crystal; symmetry; case; functional; remark; result; experiment
Zr4SnTe5; C2/m; -; r2SCAN+rVV10; -; "Zr–Sn nearest-neighbor distance 2.85 Å; Zr–Te nearest-neighbor distance 2.86 Å"; -
SmIrSi3; I4mm; holes; HSE06 hybrid DFT; -; "S at carrier concentration 1e+18 cm⁻³ and T = 300 K 4 μV/K; S at carrier concentration 1e+19 cm⁻³ and T = 300 K 4 μV/K; S at carrier concentration 1e+20 cm⁻³ and T = 300 K 4 μV/K; S at carrier concentration 1e+21 cm⁻³ and T = 300 K 3 μV/K"; -
hexagonal BiInN₂Zr₄; P6̄m2, #187; -; r2SCAN meta-GGA; -; "mean Bader atomic volume of zirconium 14.8 Å3; mean Bader atomic volume of indium 28.7 Å3; mean Bader atomic volume of bismuth 28.8 Å3; mean Bader atomic volume of nitrogen 13.0 Å3"; -
rhombohedral CoI₃; R3̄, #148; pressure: 4.5 GPa; DD-r2SCANH; -; calculated smallest direct gap 1.512 eV; -
hexagonal BaFe₂H₆; P6/mmm, #191; -; r2SCAN meta-GGA; -; "mean Bader atomic volume of barium 25.4 Å3; mean Bader atomic volume of iron 12.7 Å3; mean Bader atomic volume of hydrogen 7.0 Å3"; -
monoclinic AgCaMg; C2/m, #12; -; r2SCAN meta-GGA; -; density of states at the Fermi energy 0.52 per eV per atom; -
F-43m ZnS(110) on Cmc21 Al4CO4(110); -; -; r2SCAN+rVV10 with HSE06 band edges; -; "valence band lineup (ZnS measured from Al₄CO₄) 0.474 eV; conduction band lineup (ZnS measured from Al₄CO₄) -1.33 eV"; -
monoclinic CrF₄₈Ge₃S₈; C2/m, #12; -; r2SCAN+rVV10; -; bulk modulus B0 18 GPa; -
monoclinic Ni₄O₁₂Sb₂Zn₃; C2/c, #15; -; r2SCAN+U; -; "Sb-site Vzz -6.66 ×10²¹ V/m²; EFG asymmetry parameter η at the Sb site 0.24; magnitude of e²qQ/h at the Sb site 87.5 MHz; highest pure quadrupole resonance frequency of antimony 25.9 MHz"; -
Si₀.₇₉₅C₀.₁₄₈N₀.₀₅₇:H glass (12 at.% H, mass density 2.350 g cm⁻³); -; -; r2SCAN meta-GGA; a learned potential made the glass; static k value 16.000; -
hexagonal LaNiZn; P6̄2m, #189; -; r2SCAN meta-GGA; -; "PDOS(EF) of lanthanum 5d orbitals per eV per atom of La 0.91; PDOS(EF) of lanthanum 4f orbitals per eV per atom of La 0.13; PDOS(EF) of nickel 3d orbitals per eV per atom of Ni 0.39; PDOS(EF) of zinc 3d orbitals per eV per atom of Zn 0.009"; -
CsI; Fm-3m; -; r2SCAN+rVV10; without LO-TO splitting; ω_max(Γ) 69 cm^-1; CsI (Pm-3m): highest zone-centre phonon 63.71 cm⁻¹ (measured phonon dispersion)
LaBiAl2O6; P4/mmm; -; DD-RSH-CAM; -; calculated smallest direct gap 5.173 eV; -
rhombohedral K₂O₁₂ScTe₃; R3̄m, #166; -; r2SCAN meta-GGA; -; "PDOS(EF) of scandium 3d orbitals per eV per atom of Sc 0.047; PDOS(EF) of tellurium 5s orbitals per eV per atom of Te 0.001; PDOS(EF) of tellurium 5p orbitals per eV per atom of Te 0.008; PDOS(EF) of oxygen 2p orbitals per eV per atom of O 0.43"; -
ScAl₃(110)/PtCoO₂(011̄2); -; -; r2SCAN+rVV10; -; "interface separation energy 2.84 J/m²; minimum distance across the interface d_min 2.02 Å; contact potential difference Φ(ScAl₃) − Φ(PtCoO₂) -1.49 eV"; -
Hf2ZrNi4Bi4; I-42m; -; r2SCAN+SOC; The undoped crystal's own electrons and holes change the coefficient by 10 μV/K or more up to 10¹⁸ per cm³ at 600 K and up to 10²⁰ at 900 K, and the second set's often at heavier doping and lower temperature too. Those values, of which some even have their sign reversed, hang on the gap, and on giving electrons and holes the same relaxation time. HSE06 gives these bands a gap of 0.63 eV; "intrinsic a-axis conductivity per unit relaxation time (σa/τ) at T = 300 K 3.2e-05 ×10¹⁸ per Ω m s; intrinsic a-axis conductivity per unit relaxation time (σa/τ) at T = 600 K 0.030 ×10¹⁸ per Ω m s; intrinsic a-axis conductivity per unit relaxation time (σa/τ) at T = 900 K 0.40 ×10¹⁸ per Ω m s; σcc/τ at zero doping and T = 300 K 2.4e-05 ×10¹⁸ per Ω m s; σcc/τ at zero doping and T = 600 K 0.029 ×10¹⁸ per Ω m s; σcc/τ at zero doping and T = 900 K 0.41 ×10¹⁸ per Ω m s"; -
Zn(AsF6)2; P-1; -; r2SCAN+rVV10; -; "energy above the convex hull 0.0 meV/atom; cohesive energy of the solid 3.60 eV/atom; volumetric mass density 4.19 g/cc"; -
orthorhombic AgCo₂CuF₈; Cmmm, #65; -; HSE06 hybrid DFT; -; "largest unsigned sphere-projected magnetic moment among cobalt sites 2.69 μ_B; largest unsigned sphere-projected magnetic moment among copper sites 0.83 μ_B; largest unsigned sphere-projected magnetic moment among silver sites 0.57 μ_B; largest unsigned sphere-projected magnetic moment among fluorine sites 0.14 μ_B"; -
trigonal CoFeMn; P3̄m1, #164; double counting: fixed, kelvin: 600; r2SCAN+DMFT at 600 K with a fixed double counting, paramagnetic; -; "gap in the paramagnetic DMFT spectral function 0.0 eV; largest long-lived local moment of the paramagnet along a single axis from dynamical mean-field theory 2.56 μ_B; largest DMFT instantaneous on-site magnetic moment (z component) 3.04 μ_B"; -
MgHf2Zr2; Cmcm; -; r2SCAN meta-GGA; -; "PDOS(EF) of hafnium 5d orbitals per eV per atom of Hf 0.51; PDOS(EF) of zirconium 4d orbitals per eV per atom of Zr 0.93"; -
orthorhombic Co₂C (dicobalt carbide); Pnnm, #58; Sb-for-Co substitution, substituted fraction x = 1/16; r2SCAN meta-GGA; -; "cell parameter a 4.088 Å; cell parameter along the b axis 4.542 Å; c-axis lattice parameter 2.983 Å; mean dopant–neighbour distance over the 3 closest atoms 2.428 Å; per-atom volume change ΔV/V0 3.847 %"; -
monoclinic CuIrLa₂O₆; C2/m, #12; -; r2SCAN+U; -; "La-site Vzz 13.0 ×10²¹ V/m²; EFG asymmetry parameter η at the La site 0.74; magnitude of e²qQ/h at the La site 64.8 MHz; highest pure quadrupole resonance frequency of lanthanum 13.1 MHz; Cu-site Vzz -15.5 ×10²¹ V/m²; EFG asymmetry parameter η at the Cu site 0.07"; -
trigonal Pt₃S₃Se₇Ti₂; P3m1, #156; pressure: 4 GPa; rev-vdW-DF2; -; mean density of states in a window of roughly ±0.4 eV centred on EF 0.341 states/eV per atom; -
SiO glass (atomic ratio Si:O = 33.3:66.7); -; Mo-for-Si substitution, averaged over sites; HSE06 hybrid DFT; "this method failed its lab check; a learned potential made the glass; HSE06 spreads holes too much in silica"; "(2+/+) CTL above the VBM 1.39 eV; (2+/+) CTL below the CBM 6.10 eV; (+/0) CTL above the VBM 3.32 eV; (+/0) CTL below the CBM 4.17 eV; (0/-) CTL above the VBM 5.83 eV; (0/-) CTL below the CBM 1.67 eV"; -
CrB-type scandium monosilicide; -; -; r2SCAN meta-GGA; -; "temperature derivative of thermal pressure in the a direction at 300 K 2.7 MPa/K; thermal pressure coefficient along the b axis at 300 K 3.0 MPa/K; ∂Pc/∂T at constant strain at 300 K 3.1 MPa/K"; -
monoclinic Ag₃Au₂In; C2/m, #12; -; r2SCAN meta-GGA; -; bulk modulus B0 110 GPa; -
tetragonal LaSbY; P4/nmm, #129; -; r2SCAN+rVV10; -; "saturation magnetization 0.023 T; spin polarisation at the Fermi level -45 %"; -
LTO La₂NiO₄; -; -; r2SCAN+U; -; "elastic stiffness constant C44 71.3 GPa; elastic stiffness constant C55 101 GPa; elastic stiffness constant C66 69.6 GPa"; -
CaLa2Rh2; P4/mbm; -; r2SCAN meta-GGA; -; "magnitude of e²qQ/h at the La site 19.6 MHz; highest pure quadrupole resonance frequency of lanthanum 3.88 MHz; Rh-site Vzz 2.44 ×10²¹ V/m²; EFG asymmetry parameter η at the Rh site 0.06"; -
orthorhombic PdPtS₂; Pmmm, #47; absolute temperature 600 K; r2SCAN meta-GGA; -; "heat-carrier mean free path (median) 64 nm; v_median of heat-carrying phonons 2.7 km s⁻¹; τ_median of heat-conducting phonons 23 ps"; -
TiAlN₂(001) [rock salt (100)]/PdGe(011); -; -; r2SCAN+rVV10; -; "interface separation energy 2.00 J/m²; minimum distance across the interface d_min 2.50 Å; contact potential difference Φ(TiAlN₂) − Φ(PdGe) -3.08 eV"; -
tetragonal Mo₅Ta₂W; I4/mmm, #139; -; MS-PBEl; -; volume 16 Å³/atom; -